r²SCAN+rVV10 gives CsYbInTe3 (#63) an energy above hull of 25 meV/atom, a cohesive energy of 3.40 eV/atom, a states at Fermi level of 0.56 per eV per atom, an unenhanced Sommerfeld coefficient of 7.92 mJ/(mol K²), a density of 5.81 g/cm³ and a formation energy with spin-orbit coupling of -1.191 eV/atom.
r²SCAN+rVV10 predicts that Ba3SnP3 (#14) has an isochoric heat capacity (50 K) of 77.0 J/(mol K), an isochoric heat capacity (100 K) of 126.0 J/(mol K), an isochoric heat capacity (200 K) of 157.5 J/(mol K), an isochoric heat capacity (298 K) of 166.6 J/(mol K), an isochoric heat capacity (600 K) of 172.2 J/(mol K) and an isochoric heat capacity (1000 K) of 173.6 J/(mol K).
r²SCAN+rVV10 gives Rb4OBr2 (I4/mmm) an isochoric heat capacity (50 K) of 114.1 J/(mol K), an isochoric heat capacity (100 K) of 146.3 J/(mol K), an isochoric heat capacity (200 K) of 164.5 J/(mol K), an isochoric heat capacity (298 K) of 170.1 J/(mol K), an isochoric heat capacity (600 K) of 173.6 J/(mol K) and an isochoric heat capacity (1000 K) of 174.3 J/(mol K).
r2SCAN predicts that LaRuIn (Pnma) has an energy above hull of 70 meV/atom, a cohesive energy of 4.63 eV/atom, a states at Fermi level of 0.49 per eV per atom, an unenhanced Sommerfeld coefficient of 3.45 mJ/(mol K²) and a density of 8.57 g/cm³.
r2SCAN predicts that Y3CuSiSe7 (P63) has a vibrational entropy (50 K) of 52 J/(mol K), a vibrational entropy (100 K) of 158 J/(mol K), a vibrational entropy (200 K) of 322 J/(mol K), a vibrational entropy (298 K) of 431 J/(mol K), a vibrational entropy (600 K) of 634 J/(mol K) and a vibrational entropy (1000 K) of 785 J/(mol K).
r2SCAN gives La2AgC2 (#15) an energy above hull of 6 meV/atom, a cohesive energy of 5.49 eV/atom, a states at Fermi level of 0.55 per eV per atom, an unenhanced Sommerfeld coefficient of 6.45 mJ/(mol K²) and a density of 6.13 g/cm³.
r2SCAN gives LiSr3Os2O9 (#164) an energy above hull of 0.0 meV/atom, a cohesive energy of 5.46 eV/atom, a states at Fermi level of 0.25 per eV per atom, an unenhanced Sommerfeld coefficient of 8.7 mJ/(mol K²), a density of 7.22 g/cm³ and a formation energy with spin-orbit coupling of -2.209 eV/atom.
r²SCAN+rVV10 predicts that Sr2CaSnSe4 (#10) has a vibrational entropy (50 K) of 45.6 J/(mol K), a vibrational entropy (100 K) of 131.2 J/(mol K), a vibrational entropy (200 K) of 252.0 J/(mol K), a vibrational entropy (298 K) of 328.0 J/(mol K), a vibrational entropy (600 K) of 464.8 J/(mol K) and a vibrational entropy (1000 K) of 566.4 J/(mol K).
PBEsol+DMFT predicts that AgCuO2 (#14) has an electronic heat capacity coefficient γ of 4.160 mJ/(mol K²).
PBEsol+DMFT predicts that Y2NiMg (#123) has an electronic heat capacity coefficient γ of 7.344 mJ/(mol K²).
r2SCAN predicts that CaIrSn2 (#63) has an energy above hull of 0.0 meV/atom, a cohesive energy of 4.56 eV/atom, a states at Fermi level of 0.34 per eV per atom, an unenhanced Sommerfeld coefficient of 3.24 mJ/(mol K²), a density of 8.77 g/cm³ and a formation energy with spin-orbit coupling of -0.620 eV/atom.
r²SCAN, harmonic, at constant volume predicts that MgAl3 (#166) has a harmonic heat capacity at 298 K by r2SCAN of 91.2 J/(mol K).
PBEsol+DMFT predicts that Y3Co7Ni2 (#166) has an electronic heat capacity coefficient γ of 89.23 mJ/(mol K²).
PBEsol+DMFT gives Mg3Y4Co2 (#10) an electronic heat capacity coefficient γ of 22.284 mJ/(mol K²).
r2SCAN predicts that V6Mo5Si (#71) has an energy above hull of 53 meV/atom, a cohesive energy of 5.28 eV/atom, a states at Fermi level of 0.60 per eV per atom, an unenhanced Sommerfeld coefficient of 17.2 mJ/(mol K²) and a density of 8.00 g/cm³.
r2SCAN predicts that Sc2ZnSb (#38) has an energy above hull of 86 meV/atom, a cohesive energy of 3.71 eV/atom, a states at Fermi level of 0.67 per eV per atom, an unenhanced Sommerfeld coefficient of 6.32 mJ/(mol K²), a density of 5.35 g/cm³ and a formation energy with spin-orbit coupling of -0.693 eV/atom.
r2SCAN gives Cu2AuGa (Pmmn) an energy above hull of 6 meV/atom, a cohesive energy of 3.63 eV/atom, a states at Fermi level of 0.30 per eV per atom, an unenhanced Sommerfeld coefficient of 2.84 mJ/(mol K²), a density of 11.84 g/cm³ and a formation energy with spin-orbit coupling of -0.127 eV/atom.
r²SCAN+rVV10 gives BaYTe2F (#123) an isochoric heat capacity (50 K) of 64.0 J/(mol K), an isochoric heat capacity (100 K) of 95.5 J/(mol K), an isochoric heat capacity (200 K) of 114.0 J/(mol K), an isochoric heat capacity (298 K) of 119.0 J/(mol K), an isochoric heat capacity (600 K) of 123.0 J/(mol K) and an isochoric heat capacity (1000 K) of 124.0 J/(mol K).
r²SCAN, harmonic, at constant volume gives Ca4SnS5 (#12) a harmonic heat capacity at 298 K by r2SCAN of 233 J/(mol K).
r2SCAN predicts that Mg2Ir2Ge3 (#12) has an energy above hull of 59 meV/atom, a cohesive energy of 4.58 eV/atom, a states at Fermi level of 0.26 per eV per atom, an unenhanced Sommerfeld coefficient of 4.27 mJ/(mol K²), a density of 9.19 g/cm³ and a formation energy with spin-orbit coupling of -0.382 eV/atom.
r2SCAN predicts that FeRh4Al3 (#123) has an energy above hull of 6 meV/atom, a cohesive energy of 5.59 eV/atom, a states at Fermi level of 0.25 per eV per atom, an unenhanced Sommerfeld coefficient of 4.64 mJ/(mol K²) and a density of 8.59 g/cm³.
PBEsol gives CaPtO3 (Cmcm) a lowest optical phonon at the zone centre (negative if imaginary) of 103.7 cm⁻¹, a mean linear thermal expansion coefficient at 300 K of 7.514 10⁻⁶/K, a mean Grüneisen parameter at 300 K of 1.336, a heat capacity at constant pressure at 300 K of 95.60 J/(mol K) and an entropy at 298.15 K of 90.90 J/(mol K). Experimentally, it has a Grüneisen parameter of 1.16 (291 K, expansion and compression by neutron powder diffraction).
r2SCAN gives TiPt6Sb (#123) an energy above hull of 80 meV/atom, a cohesive energy of 5.69 eV/atom, a states at Fermi level of 0.65 per eV per atom, an unenhanced Sommerfeld coefficient of 12.16 mJ/(mol K²), a density of 17.51 g/cm³ and a formation energy with spin-orbit coupling of -0.498 eV/atom.
r²SCAN+rVV10 predicts that YCuTe2 (#156) has an isochoric heat capacity (50 K) of 44.8 J/(mol K), an isochoric heat capacity (100 K) of 77.6 J/(mol K), an isochoric heat capacity (200 K) of 93.2 J/(mol K), an isochoric heat capacity (298 K) of 96.8 J/(mol K), an isochoric heat capacity (600 K) of 99.2 J/(mol K) and an isochoric heat capacity (1000 K) of 99.6 J/(mol K).